- rhombohedral Sr6YCr(BO3)6 (R-3), at a temperature of 300 K: r²SCAN+U 50% thermal conductivity accumulation frequency at 100 nm grain size 58 cm⁻¹, 90% thermal conductivity accumulation frequency at 100 nm grain size 169 cm⁻¹
- orthorhombic WMo3N4 (Pmm2): PBEsol+DMFT largest screened d-shell local moment in the paramagnetic phase 0.102 μ_B, largest instantaneous d-shell moment m_inst 1.708 μ_B, mass enhancement factor 1.095
- trigonal K3Ag2CdCl9 (P-3m1): r²SCAN+rVV10 ε″ (interband, 0.5 eV) 21, ε″ (interband, 0.75 eV) 13, ε″ (interband, 1 eV) 6.2, ε″ (interband, 1.25 eV) 2.4, ε″ (interband, 1.5 eV) 2.4, ε″ (interband, 2 eV) 0.46
- tetragonal LaRh2GeP (I4mm): DFT-PBEsol resistivity ρ at 300 K 39.1 micro-ohm cm
- rhombohedral Au2Cu3 (R-3m), (0001) surface plane, film thickness 14.3 Å: DFT-PBEsol calculated band gap 0.00 eV
- cubic Sc3GeC (Pm-3m): DFT (r2SCAN) lightness (L*) 72, colour parameter a* 0.00, color parameter b* 3, chroma (C*_ab) 3
- tetragonal CaYZnAl (P4mm): DFT (r2SCAN) 4d-projected electron count per Y site in the occupied bands 2.4, occupied Y 4d band centre relative to E_F -1.82 eV, 3d-projected electron count per Zn site in the occupied bands 10, occupied Zn 3d band centre relative to E_F -7.21 eV, 3p-projected electron count per Al site in the occupied bands 2.7, occupied Al 3p band centre relative to E_F -1.66 eV
- tetragonal ZrFePt2 (I4/mmm): DFT (r2SCAN) ratio of absorption cross-section to particle volume for a small sphere suspended in water at wavelengths of 400 to 700 nm 11 μm²/μm³, ratio of absorption cross-section to particle volume for a small sphere suspended in water at wavelengths of 700 to 1350 nm 4.3 μm²/μm³
- rhombohedral Cs2RbMn3Cl9 (R-3m): r²SCAN+U+rVV10 E_above_hull 2 meV/atom, ρ 3.44 g/cm^3
- trigonal Mo3Te2Se2S2 (P3m1): r²SCAN + SOC (remark: The undoped crystal's own electrons and holes change the coefficient by 10 μV/K or more up to 10²⁰ per cm³ at 300 K, up to 10²¹ at 600 K and up to 10²¹ at 900 K, and the second set's often at heavier doping and lower temperature too. Those values hang on the overlap, and on giving electrons and holes the same relaxation time. r2SCAN can close a real gap. HSE06 gives these bands no gap) intrinsic carrier conc. (T = 300 K) 9.2e+19 cm^-3, intrinsic carrier conc. (T = 600 K) 1.5e+20 cm^-3, intrinsic carrier conc. (T = 900 K) 2.2e+20 cm^-3
- rhombohedral Rb2MnU3O12 (R-3m): hybrid DFT (HSE06) maximum absolute local magnetic moment on Mn (atomic-sphere integration) 2.61 μ_B
- wurtzite HgSe (P63mc): DFT (r2SCAN) V/N 29.7 Å³ per atom; vs experiment: HgSe (F-43m): volume = 28.15 Å³/atom (diffraction)